First-principles data

HSE06 predicts that zinc-blende AlAs in F-43m (-2.4% uniaxial strain along [110]) has a computed smallest direct gap of 2.761 eV. Measurements on unstrained AlAs (F-43m) find a smallest direct gap of 2.9 eV (300 K). GW (G0W0@PBE) gives CuAu-ordered Ga2PAs (+0.75% (001) biaxial strain) a computed smallest direct gap of 1.744 eV. As measured, GaP0.5As0.5 (alloy, F-43m) has a smallest direct gap of 2.04 eV (polycrystal, 1e+17 carriers per cm³, 300 K, electroreflectance). GW (G0W0@PBE) predicts that stishovite (silica) has a computed smallest direct gap of 7.942 eV. In the lab, SiO2 (P42/mnm) shows an optical gap of 8.75 eV (single crystal, 290 K, optical absorption threshold). PBE0@PBE predicts that Cd2HgS2Se in I-4m2 has a computed smallest direct gap of 1.832 eV. HSE06@PBE gives calcium metasilicate in R-3c a computed smallest direct gap of 5.575 eV. GW (G0W0@PBE) gives LiI in Fm-3m (at 2 GPa) a computed smallest direct gap of 6.261 eV. Experiment gives LiI (Fm-3m) at ambient pressure a band gap of 5.9 eV. HSE06@PBE gives WMo3S8 in Pmm2 (+1% (010) biaxial strain) a computed smallest direct gap of 2.025 eV. r²SCAN+D3(BJ) gives a sheet of Sb2Se3 (two layers, turned 180°, Se over a deeper Se) a computed smallest direct gap of 0.493 eV.